Simulation summary

At the r²SCAN level, KIO3 in Pna21 shows a volume of 17.8 Å³/atom. Experimentally, KIO3 (P1) has a volume of 17.78 Å³/atom (diffraction).